We ran HSE06 hybrid DFT on Cu(C4H4N2)(SCN) (P21) and found that its computed minimum vertical gap between the valence and conduction bands is 2.50 eV and its computed band-gap energy (incl. SOC) is 2.50 eV. We ran G0W0@r2SCAN, plus r2SCAN's shift by spin-orbit coupling on α-SnSe (Pnma) (at the r2SCAN+rVV10 geometry) and found that its computed minimum vertical gap between the valence and conduction bands is 1.50 eV. Experiment gives SnSe (Pnma) a smallest direct gap of 1.2 eV (orthorhombic, 300 K). When Mg2ZnSeS2 (Cmc21) is calculated with GW (G0W0@r2SCAN), the computed minimum vertical gap between the valence and conduction bands is 4.56 eV, the quasiparticle renormalization factor Z at the VBM is 0.79, the quasi-particle pole strength at the conduction band bottom is 0.82, the computed band-gap energy (incl. SOC) is 4.50 eV and the computed minimum vertical band gap in the presence of SOC is 4.50 eV. We ran HSE06 hybrid DFT on MgTe (R-3m) and found that its computed minimum vertical gap between the valence and conduction bands is 2.45 eV. In experiments on MgTe (zincblende, F-43m), the band gap is 3.4 eV (direct, low temperature). When Cu2InGaTe4 (I-42m) is calculated with HSE06 hybrid DFT, the computed minimum vertical gap between the valence and conduction bands is 0.86 eV, the computed band-gap energy (incl. SOC) is 0.59 eV and the computed minimum vertical band gap in the presence of SOC is 0.62 eV. Experiment gives Cu2InGaTe4 (alloy, I-42d) a band gap of 1.27 eV (film, optical absorption). We ran HSE06 hybrid DFT on ThV2O6(SeO3) (Pbcm) and found that its computed minimum vertical gap between the valence and conduction bands is 3.66 eV, its computed band-gap energy (incl. SOC) is 3.63 eV and its computed minimum vertical band gap in the presence of SOC is 3.66 eV. We ran HSE06 hybrid DFT on FrH2Cl3 (C2/c) and found that its computed minimum vertical gap between the valence and conduction bands is 6.56 eV, its computed band-gap energy (incl. SOC) is 6.55 eV and its computed minimum vertical band gap in the presence of SOC is 6.55 eV. When RbBiMn2Cl8 (P-1) is calculated with r2SCAN+U+rVV10, the computed minimum vertical gap between the valence and conduction bands is 3.46 eV and the computed band-gap energy (incl. SOC) is 2.55 eV. We ran HSE06 hybrid DFT on Rb2KCo2F7 (Imm2) and found that its computed minimum vertical gap between the valence and conduction bands is 5.11 eV. We ran HSE06 hybrid DFT on ZnCoGeO4 (P4122) and found that its computed minimum vertical gap between the valence and conduction bands is 3.46 eV. When CaSnF6 (R-3) is calculated with HSE06 hybrid DFT, the computed minimum vertical gap between the valence and conduction bands is 8.13 eV. When CsCuMnBr6 (P1) is calculated with HSE06 hybrid DFT, the computed minimum vertical gap between the valence and conduction bands is 1.36 eV. When SrTeCl6 (R-3) is calculated with HSE06 hybrid DFT, the computed minimum vertical gap between the valence and conduction bands is 3.77 eV, the computed band-gap energy (incl. SOC) is 3.48 eV and the computed minimum vertical band gap in the presence of SOC is 3.48 eV. We ran HSE06 hybrid DFT on Pb3CuGe5O14 (C2/c) and found that its computed minimum vertical gap between the valence and conduction bands is 3.96 eV and its computed band-gap energy (incl. SOC) is 3.66 eV. When Ba2ScCl7 (P21/c) is calculated with HSE06 hybrid DFT, the computed minimum vertical gap between the valence and conduction bands is 5.13 eV and the computed band-gap energy (incl. SOC) is 5.12 eV. When Zr2N2Po (P21/m) is calculated with HSE06 hybrid DFT, the computed minimum vertical gap between the valence and conduction bands is 1.12 eV and the computed band-gap energy (incl. SOC) is 0.46 eV.